α-VIr in Cmmm, #65 was studied in HSE06, where its volume equals 14 Å³/atom. When it is measured, the volume is 13.67 Å³/atom (diffraction).
Ti2VCoZnSi in P4/nmm was studied in r2SCAN, where its volume equals 14 Å³/atom.